First-principles data

At the r2SCAN with HSE06's shift level, Si–B–Zr–O glass (26.2 at.% Si, 4.1 at.% B, 3.7 at.% Zr and 66 at.% O) (remark: a learned potential made the glass) shows a theoretical optical band gap E$_g$ from the Tauc plot of 6.036 eV and a n (λ = 633 nm) of 1.545.
At the r2SCAN level, Sr3Ce2PaN6 (space group C2/m) shows a formation energy of -1.5 eV per atom.
According to r2SCAN, Ba4Ni3C5 (space group C2/m) has a single-crystal elastic constant C44 of 20.1 GPa, a single-crystal elastic constant C55 of 44.7 GPa, a single-crystal elastic constant C66 of 5.5 GPa, a single-crystal elastic constant C15 of 3.6 GPa, a single-crystal elastic constant C25 of 2.5 GPa and a single-crystal elastic constant C35 of -9.3 GPa.
According to r2SCAN, AgPtF$_4$ (space group No. 140) has a largest local spin moment inside an integration sphere of 0.47 μ_B and an energy by which the best altermagnetic configuration is favored over the best non-altermagnetic one of -13 meV per magnetic atom.
According to r2SCAN, Ba2Au3InGa4 (space group P-4m2) has an interband contribution to ε$_2$ at 3 eV of 10 and an interband contribution to ε$_2$ at 5 eV of 5.8.
At the r2SCAN level, the (01-12) facet of kagome Fe$_3$Sn$_2$ (space group No. 166) (top layer Sn, then 2 Fe) shows a magnetic moment within the atomic spheres of the uppermost Fe atoms of 2.84 μ_B.
At the r2SCAN level, Zr replacing Ga in Ga$_2$O$_3$ glass (averaged over sites, E$_F$ = E$_{VBM}$, μ_Zr from ω-Zr, μ_Ga from α-Ga) (remark: the same calculation in HSE06 failed its lab check; a learned potential made the glass) shows an E$_f$ (q = +1) of -5.86 eV.
According to HSE06, holes in Ge$_3$Si$_2$O(PO$_4$)$_6$ (space group No. 163) (remark: The holes are so heavy that they may hop rather than move in bands, which the calculation assumes) has a S (300 K, doping 1e+18 cm⁻³) of 730 μV/K, a S (300 K, doping 1e+19 cm⁻³) of 531 μV/K and a S (300 K, doping 1e+20 cm⁻³) of 333 μV/K.
At the PBEsol level, Ti substituting for Gd in GdNbO4 (space group C2/c) (1 in 4) shows a net spin magnetization integrated over the cell of 22 μ_B and a max. atomic spin moment m$_s$ of 6.868 μ_B.
At the r2SCAN level, NaBa$_2$CuH$_6$ (space group No. 225) shows a mean atomic volume of 13 Å^3/atom.
According to r2SCAN, Ti$_2$Ni$_4$Ga$_3$ (space group No. 12) has a Ti-site V$_{zz}$ of 2.71 ×10²¹ V/m², a Ti quadrupolar asymmetry parameter η$_Q$ of 0.25, an absolute value of eQV_zz/h at the titanium nucleus of 16.2 MHz and a maximum titanium nuclear quadrupole resonance (NQR) frequency of 3.45 MHz.
According to r2SCAN with HSE06 band edges, Nb replacing Hf in Ag$_2$HfF$_6$ (space group No. 189) (remark: further charges may be stable) has a trap level E$_t$ − E$_v$ (0/+) of 3.16 eV.
At the r2SCAN level, SmAuGe (space group No. 186) shows a compression modulus of 95 GPa.
At the PBEsol level, MgSnS$_3$ (space group No. 15) shows a formation energy of -0.8 eV per atom.
According to r2SCAN, the (310) surface of NbMo (space group Pm-3m) has a work function of 3.7 eV.
At the mBEEF level, TaSe5 (space group Cmcm) (-1% biaxial strain in the (100) plane) shows a theoretical E$_{gap}$ of 0.0 eV.
According to HSE06, a C–Mg defect pair (C$_{\mathrm{N}}$–Mg$_{\mathrm{Al}}$) in wurtzite aluminum nitride (space group No. 186) (remark: another spin is within 0.1 eV) has a net magnetic moment of the defect with charge 0 of 2 μ_B.
According to r2SCAN+rVV10, Ga$_2$AlTe$_3$ (space group No. 12) has a density-of-states mass m$_d$* for holes of 1.1 m_0, a hole effective density of states (Nv) at room temperature of 3e+19 cm⁻³ and a splitting of the top two valence bands of 0.10 eV.
According to r2SCAN, Cr$_2$Rh$_3$Pt$_3$ (space group No. 47) has a formation energy of -0.3 eV per atom.
According to r2SCAN + spin-orbit coupling, CrMnCo$_2$ (space group No. 139) has a Co orbital moment for magnetization along the c axis of 0.057 μ_B and a Co orbital magnetic moment (spin quantization axis along a) of 0.058 μ_B.
At the PBEsol level, ZrNi$_2$Ag$_3$ (space group No. 191) shows an elastic stiffness coefficient c$_{33}$ of 231.5 GPa, an elastic stiffness coefficient c$_{44}$ of 43.63 GPa, a VRH Poisson's ratio of 0.337, a polycrystalline longitudinal elastic wave velocity v$_l$ of 4.861 km s⁻¹, a speed of sound (shear waves, polycrystal) of 2.408 km s⁻¹ and an elastic-constant Debye temperature T$_D$ of 318.1 K.
At the HSE06 level, Bi$_3$O$_2$(PO$_4$)$_2$ (space group No. 2) shows a theoretical E$_{gap}$ of 1.1 eV.
At the r2SCAN+rVV10 level, CsCdHSe2 (space group Cmme) shows an energy above the convex hull of 57 meV per atom, a crystal binding energy relative to isolated atoms of 2.74 eV per atom and a density ρ of 5.02 g/cm^3.
According to RPBE, alpha-quartz GeO2 (space group P3121) has a formation energy of -1.5 eV per atom. Experiment gives GeO2 (P3121) a formation enthalpy of -550 kJ/mol (298 K, thermochemical tables).
According to r2SCAN, Sm$_3$CuSiS$_7$ (space group No. 173) has a highest longitudinal-optic (LO) polar mode frequency of 570 cm⁻¹.
According to r2SCAN, NiPdTe (space group No. 62) has a rigidity modulus of 41 GPa and a Young's modulus of 112 GPa.
According to r2SCAN+rVV10, Pt$_2$IrTe$_6$ (space group No. 162) has a Fermi-level density of states of 0.18 per eV per atom.
According to r2SCAN, the (010) facet of Bi$_3$Ta$_{12}$SbO$_{36}$ (space group No. 8) (remark: perhaps lowered by a distortion) has an E$_{surf}$ of 0.9 J/m^2.
According to r2SCAN, Y$_3$Pd$_4$Zn$_2$ (space group No. 12) has a ρλ product along the least favorable axis of 22.7 ×10⁻¹⁶ Ω m².
At the r2SCAN level, Pd2ZrSb (space group P63/mmc) shows an optical absorption per unit volume of a small spherical particle in water between 400 and 700 nm of 12 μm²/μm³ and an optical absorption per unit volume of a small spherical particle in water between 700 and 1350 nm of 5.3 μm²/μm³.
According to MACE-MPA-0 (machine-learned potential), GdScCu$_2$O$_2$Te$_2$ (space group No. 99) has a mean atomic volume of 18 Å^3/atom.
At the r2SCAN level, LaCo$_6$Si$_6$ (space group No. 191) shows a Si 3p electron count per atom (filled states) of 2.8 and a barycentre of the filled part of the Si 3p band referenced to the Fermi energy of -4.24 eV.